{"compound": "D03 triiron silicide", "method": "vdW-DF3-opt2", "elastic modulus C33 [GPa]": 304, "elastic modulus C44 [GPa]": 150, "elastic modulus C66 [GPa]": 150, "experiment": "C44 = 135 GPa (single crystal, 293 K, ultrasonic)"}
{"compound": "alpha-WB", "space_group": "I41/amd", "method": "PBE0", "elastic modulus C33 [GPa]": 662, "elastic modulus C44 [GPa]": 257, "elastic modulus C66 [GPa]": 287}
{"compound": "åkermanite (dicalcium magnesium disilicate)", "method": "optB88-vdW", "elastic modulus C33 [GPa]": 160, "elastic modulus C44 [GPa]": 28.2, "elastic modulus C66 [GPa]": 60.3, "experiment": "C33 = 151 GPa (295 K, piezoelectric resonance), C44 = 30 GPa (295 K, piezoelectric resonance), C66 = 54 GPa (295 K, piezoelectric resonance)"}
{"compound": "dizirconium silicide", "space_group": "No. 129", "method": "r2SCAN meta-GGA", "elastic modulus C33 [GPa]": 284.5, "elastic modulus C44 [GPa]": 76.21, "Poisson's ratio (Hill)": 0.275, "longitudinal wave velocity of the polycrystalline aggregate [km s⁻¹]": 5.934, "aggregate shear-wave velocity VS [km s⁻¹]": 3.305, "elastic Debye temperature θD [K]": 406.2}
{"compound": "Ti3Ga2", "space_group": "No. 127", "method": "HSE06 hybrid DFT", "elastic modulus C33 [GPa]": 179.9, "elastic modulus C44 [GPa]": 129.7, "Poisson's ratio (Hill)": 0.225, "longitudinal wave velocity of the polycrystalline aggregate [km s⁻¹]": 6.624, "aggregate shear-wave velocity VS [km s⁻¹]": 3.944, "elastic Debye temperature θD [K]": 514.1}
{"compound": "antifluorite sodium sulfide", "method": "r²SCAN+D3", "elastic modulus C33 [GPa]": 60.1, "elastic modulus C44 [GPa]": 20.3, "elastic modulus C66 [GPa]": 20.3, "experiment": "C44 = 21.3 GPa (antifluorite)"}
{"compound": "cubic perovskite KMnF3", "space_group": "Pm-3m", "method": "r²SCANh", "elastic modulus C33 [GPa]": 134, "elastic modulus C44 [GPa]": 25.8, "elastic modulus C66 [GPa]": 25.8, "experiment": "C44 = 25.6 GPa (perovskite, single crystal, 298 K, Brillouin light scattering)"}
{"compound": "rock salt hafnium nitride", "space_group": "No. 225", "method": "BLYP", "elastic modulus C33 [GPa]": 512, "elastic modulus C44 [GPa]": 107, "elastic modulus C66 [GPa]": 107, "experiment": "C44 = 150 GPa (295 K, neutron scattering)"}
{"compound": "Bi2S2Te", "space_group": "No. 160", "method": "rev-vdW-DF2", "elastic modulus C33 [GPa]": 37.91, "elastic modulus C44 [GPa]": 21.64, "Poisson's ratio (Hill)": 0.244, "harmonic average of the effective mass of holes over crystal directions [m0]": 0.677}
{"compound": "monoclinic Cu2GeS3", "space_group": "Cc", "method": "optB86b-vdW", "elastic modulus C33 [GPa]": 131, "elastic modulus C44 [GPa]": 26.8, "elastic modulus C66 [GPa]": 37.6}
{"compound": "O'3-sodium nickel oxide", "method": "r²SCAN+D3", "elastic modulus C33 [GPa]": 222, "elastic modulus C44 [GPa]": 77.0, "elastic modulus C66 [GPa]": 90.3}
{"compound": "Sn5C4O", "space_group": "No. 166", "method": "DFT (PBEsol)", "elastic modulus C33 [GPa]": 272.0, "elastic modulus C44 [GPa]": 29.87, "Poisson's ratio (Hill)": 0.337, "longitudinal wave velocity of the polycrystalline aggregate [km s⁻¹]": 5.036, "aggregate shear-wave velocity VS [km s⁻¹]": 2.494, "elastic Debye temperature θD [K]": 347.4}